Computed values

formula  symmetry  system  functional  result  lab value
rock salt calcium sulfide  Fm-3m  -  r²SCAN  volume 23.2 Å³ per atom  volume 23.03 Å³/atom (diffraction)
rhombohedral barium titanate  -  -  PBEsol  lowest optical phonon at the zone centre (negative if imaginary) 171.2 cm⁻¹; mean electronic relative permittivity 5.975; long-wavelength refractive index (mean over directions) 2.444; birefringence (extraordinary less ordinary index) -0.101  BaTiO3 (P4mm): electronic permittivity 5.4, size of the birefringence 0.097 (single crystal, at 450 nm); BaTiO3 (phase not stated): refractive index 2.4 (single crystal, at 589 nm, described as isotropic)
BiO3V  Cc  -  PBE+U  volume 12.8 Å³ per atom  -
AlF5Mn  Cmcm  double counting: following, kelvin: 600  PBEsol+DMFT at 600 K  magnetic ions' share of the states at the poorer edge of the gap by DMFT, taken as 0 if there is no gap or a wide band sets it 0.0 %; mean lasting moment of the Mn atoms by DMFT 4.9 μB  -
RbAc2CuTeSe3  Cmcm  -  r²SCAN  density 6.03 g/cm³; energy above competing phases 33 meV/atom; cohesive energy 4.44 eV/atom  -
AgCd  Pm-3m  +1.2% uniaxial strain along [111]  r²SCAN  lattice constant a 3.349 Å; density 9.739 g/cm³; mean distance to the nearest neighbour 2.890 Å; shortest distance from Ag to its first shell of neighbours 2.890 Å; longest distance from Ag to its first shell of neighbours 2.931 Å; mean transverse strain -0.372 %  unstrained AgCd (Pm-3m): a = 3.332 Å (X-ray powder photographs)
CsHgLiSe2  I-4m2  -  r2SCAN+rVV10  volume 27.9 Å³ per atom  -
Co3NiSi8  Cmmm  uniaxial strain ∥ [010]: -1%  PBEsol  volume 12.5 Å³ per atom  -